DFT results

r2SCAN+rVV10 gives manganese telluride (P4/nmm, No. 129) a bulk elastic modulus of 19 GPa. Measurements on MnTe (P63/mmc) find a bulk modulus of 54 GPa. r2SCAN meta-GGA gives La4Cu (I4/m, No. 87) a bulk elastic modulus of 30 GPa. r2SCAN meta-GGA predicts that Ti5Al2Sn (I4/mmm, No. 139) has a bulk elastic modulus of 116 GPa. r2SCAN meta-GGA gives tolovkite (IrSbS) (P213) a bulk elastic modulus of 151 GPa. r2SCAN meta-GGA predicts that Ca3YZn4 (P4/mmm, No. 123) has a bulk elastic modulus of 42 GPa. BLYP predicts that LiZrRhPb (F-43m) has a bulk elastic modulus of 99 GPa. r2SCAN+rVV10 predicts that La2BiTe (R-3m) has a bulk elastic modulus of 57 GPa. r2SCAN meta-GGA gives ZrPdAgZn (F-43m, No. 216) a bulk elastic modulus of 136 GPa. r2SCAN meta-GGA predicts that Ga-jadeite (NaGaSi2O6) has a bulk elastic modulus of 129 GPa. In experiments on it, the bulk modulus is 122 GPa (clinopyroxene, 300 K). r2SCAN meta-GGA gives Cr3Si-type Nb3Os a bulk elastic modulus of 237 GPa. DFT (PBEsol) gives VMo2MnB8 (R3m) a bulk elastic modulus of 301 GPa. r2SCAN meta-GGA predicts that BaGa2AlGe (Imm2) has a bulk elastic modulus of 54 GPa.